Calculated properties

With r²SCAN, we obtain for Ba(ClO4)2 (Fddd) a volume of 15.6 Å³/atom. In experiments on it, the volume is 13.84 Å³/atom (298 K, diffraction). Calculations on Zr3Mo2Ge3B (P63/mcm, no. 193) with r²SCAN yield a volume of 16.1 Å³/atom. With r²SCAN+rVV10, we obtain for NaFePdF6 (P312, no. 149) a volume of 12.2 Å³/atom. With GGA-PBEsol, we obtain for BaMg2As2 (C2/m, no. 12) a volume of 26.4 Å³/atom. Calculations on NiAs-type palladium monotelluride (at 1 GPa) with GGA-PBEsol yield a volume of 20.8 Å³/atom. In the lab, PdTe (P63/mmc) at ambient pressure shows a volume of 21.17 Å³/atom (diffraction). Calculations on CsLaCuSe3 (Cmcm, no. 63) (no spin) with r²SCAN+rVV10 yield a volume of 31.0 Å³/atom. With r²SCAN, we obtain for CaNb2O4 (Pbcm, no. 57) a volume of 12.6 Å³/atom. When it is measured, the volume is 12.55 Å³/atom (diffraction). Calculations on WO2F2 (Fmm2) with r²SCAN+rVV10 yield a volume of 12.4 Å³/atom. With r²SCAN, we obtain for Au2S (Pn-3m) a volume of 24.5 Å³/atom. In the lab, Au2S (Pn-3m) shows a volume of 21.09 Å³/atom (diffraction). Calculations on CaAl2P2 (R-3m, no. 166) with r²SCAN+rVV10 yield a volume of 21.2 Å³/atom. With r²SCAN+rVV10, we obtain for Bi2GaTe3Cl3 (P31m, no. 157) a volume of 31.2 Å³/atom. Calculations on Gd3Bi3O8Cl2 (P4mm, no. 99) with GGA-PBE yield a volume of 17.6 Å³/atom. With r²SCAN, we obtain for NdAgCl4 (I41/a, no. 88) a volume of 25.9 Å³/atom. With HSE, we obtain for RbSc2F7 (P4/mmm) a volume of 17.6 Å³/atom. With r²SCAN, we obtain for GdZrTeI5 (P1, no. 1) a volume of 43.0 Å³/atom. Calculations on barium aluminum niobate (Ba2AlNbO6) (Fm-3m, no. 225) with r²SCAN yield a volume of 12.7 Å³/atom. With PET-OMAD-S (machine-learned potential), we obtain for silver metasilicate (Ag2SiO3) (Cmcm, no. 63) a volume of 14.2 Å³/atom. In experiments on Ag2SiO3 (P212121), the volume is 13.35 Å³/atom (diffraction). Calculations on UAu4Cd2 (I4/mmm) with r²SCAN yield a volume of 20.3 Å³/atom. With GGA-PBEsol, we obtain for L10 titanium aluminide a volume of 15.8 Å³/atom. Calculations on hcp lutetium (+2% uniaxial strain along [0001]) with GGA-PBEsol yield a volume of 27.8 Å³/atom. Experimentally, unstrained Lu (P63/mmc) has a volume of 29.69 Å³/atom (diffraction). Calculations on delafossite CuRhO2 with GGA-PBEsol yield a volume of 11.5 Å³/atom. Experimentally, it has a volume of 11.71 Å³/atom (diffraction). With GGA-PBE, we obtain for La3Ir5Si (P-3m1, no. 164) a volume of 19.0 Å³/atom. Calculations on ordered CaCd1.5Zn0.5 (P63/mmc, no. 194) with r²SCAN yield a volume of 23.6 Å³/atom. With GGA-PBEsol, we obtain for Zr3Ni16Ru4P6 (Cm, no. 8) a volume of 12.2 Å³/atom.